Simulation summary

Task: estimate the mBJ result for PbSi₄C₅ [I4̄].
Answer: hole effective mass (harmonic mean over directions) 1.253 m_e

Q: What does optB88-vdW give for Ti₂SnCaO₆ [P4mm] (remark: doubtful)?
A: The hole effective mass (harmonic mean over directions) is 0.699 m_e.

Q: What does TASK give for PtMg₂O₄ [Cmmm]?
A: The hole effective mass (harmonic mean over directions) is 1.815 m_e.

Q: What does DFT-HSE06 give for Na3Tl2Br5 [C2/m]?
A: The hole effective mass (harmonic mean over directions) is 0.961 m_e.

Q: What does r2SCAN+D3(BJ) give for C18H16O4S2 [P21/c] (remark: doubtful)?
A: The hole effective mass (harmonic mean over directions) is 4.389 m_e.

Q: What does DFT-r2SCAN give for Cd₂Mg₂CsP₃ [R3̄m]?
A: The hole effective mass (harmonic mean over directions) is 0.198 m_e.

Q: What does GAM give for C₆H₄INO [P2₁] (remark: doubtful)?
A: The hole effective mass (harmonic mean over directions) is 4.642 m_e.

Q: What does DFT (LDA) give for AlBaGeH [P3m1] (uniaxial [0001] strain of +1.5%, laterally clamped)?
A: The hole effective mass (harmonic mean over directions) is 0.572 m_e, the E(ε) − E(0) is 0.775 meV/atom and the uniaxial normal stress (compression negative) is 0.946 GPa.

Task: estimate the DFT-PBEsol result for Ag2HgZrTe4 [I-42m] (remark: doubtful: the gap is so narrow that the bands may be inverted).
Answer: hole effective mass (harmonic mean over directions) 0.707 m_e

Q: What does MVS give for MgTaVO6 [Cm] (remark: doubtful)?
A: The hole effective mass (harmonic mean over directions) is 2.214 m_e.

Task: estimate the rVV10 result for C₆Cl₂N₄S₂ [P2₁/c] (at 4 gigapascals).
Answer: hole effective mass (harmonic mean over directions) 2.586 m_e

Q: What does DFT-r2SCAN give for ordered GeS₀.₂₅Te₀.₇₅ [R3m]?
A: The hole effective mass (harmonic mean over directions) is 0.083 m_e.

Task: estimate the vdW-DF-cx result for carbon disulfide [P4₂/mnm] (remark: doubtful).
Answer: hole effective mass (harmonic mean over directions) 0.973 m_e

Q: What does DFT-PBEsol give for WZnMgCaO₆ [R3] (remark: doubtful)?
A: The hole effective mass (harmonic mean over directions) is 3.238 m_e.

Q: What does r2SCAN+rVV10 give for nickel phosphorus trisulfide [C2/m] (uniaxial [100] strain of +3%)?
A: The hole effective mass (harmonic mean over directions) is 0.964 m_e, the largest local magnetic moment (spin contribution) is 1.369 μ_B, the E(ε) − E(0) is 6.881 meV/atom and the uniaxial normal stress (compression negative) is 4.002 GPa.
When unstrained NiPS3 (monoclinic layered honeycomb, C2/m) is measured, the ordered moment is 1.05 μB (for Ni, quoted from earlier experiment).

Q: What does r2SCAN+rVV10 give for CdKCsO₂ [C2/m] (remark: doubtful)?
A: The hole effective mass (harmonic mean over directions) is 2.121 m_e.

Task: estimate the DFT-r2SCAN result for Cd4MnS4Se [I-4] (spins ferromagnetic).
Answer: hole effective mass (harmonic mean over directions) 0.336 m_e and largest local magnetic moment (spin contribution) 4.374 μ_B

Task: estimate the DFT-r2SCAN result for Zn₃HgMg₂S₆ [P3m1].
Answer: hole effective mass (harmonic mean over directions) 0.568 m_e

Q: What does DFT-PBEsol give for BiKFr₂H₂F₄ [I4/mmm]?
A: The hole effective mass (harmonic mean over directions) is 0.855 m_e.

Task: estimate the DFT-r2SCAN result for Sn2ZrPbO6 [P4mm] (remark: doubtful).
Answer: hole effective mass (harmonic mean over directions) 0.792 m_e

Q: What does DFT-r2SCAN give for high-pressure clinoenstatite (magnesium metasilicate) [C2/c] (ε_biax = +2% in the (100) plane, all other strains zero) (remark: doubtful)?
A: The hole effective mass (harmonic mean over directions) is 2.743 m_e.

Task: estimate the BEEF-vdW result for InSb₃Se₃Te₃ [Pm] (remark: doubtful: the gap is so narrow that the bands may be inverted).
Answer: hole effective mass (harmonic mean over directions) 0.341 m_e

Task: estimate the optB86b-vdW result for In4Se3S [R3m].
Answer: hole effective mass (harmonic mean over directions) 0.164 m_e

Q: What does DFT-PBEsol give for Ag2TlNbO4 [I-42m]?
A: The hole effective mass (harmonic mean over directions) is 1.558 m_e.

Q: What does DFT (LDA) give for Al₂Ga₃InN₆ [Pmm2]?
A: The hole effective mass (harmonic mean over directions) is 0.856 m_e.

Q: What does rVV10 give for ZrTeSe₄ [C2/m]?
A: The hole effective mass (harmonic mean over directions) is 0.131 m_e, the polycrystalline shear modulus in the Voigt-Reuss-Hill approximation is 20.23 GPa, the Young's modulus (Voigt–Reuss–Hill average) is 50.52 GPa and the ν (Hill average) is 0.248.

Q: What does DFT-PBEsol give for ScGaCu₂O₄ [P3̄m1] (remark: doubtful)?
A: The hole effective mass (harmonic mean over directions) is 1.041 m_e.

Task: estimate the DFT-r2SCAN result for SnCaK₂S₄ [P2/m].
Answer: hole effective mass (harmonic mean over directions) 0.672 m_e

Q: What does DFT (LDA) give for ordered Mg₂Sn₀.₅Si₀.₅O₄ [P3m1] (uniaxial [11̄00] strain of +2%)?
A: The hole effective mass (harmonic mean over directions) is 3.338 m_e.

Q: What does DFT-PBEsol give for NaLiCd2I6 [Cm] (remark: doubtful)?
A: The hole effective mass (harmonic mean over directions) is 0.632 m_e.

Q: What does DFT-PBEsol give for orthorhombic MgSiN2 [Pna21] (+1.6% uniaxial strain along [001])?
A: The hole effective mass (harmonic mean over directions) is 1.443 m_e, the E(ε) − E(0) is 2.296 meV/atom and the uniaxial normal stress (compression negative) is 4.476 GPa.

Q: What does DFT (LDA) give for K₂PBr₅ [I4mm] (remark: doubtful)?
A: The hole effective mass (harmonic mean over directions) is 1.450 m_e.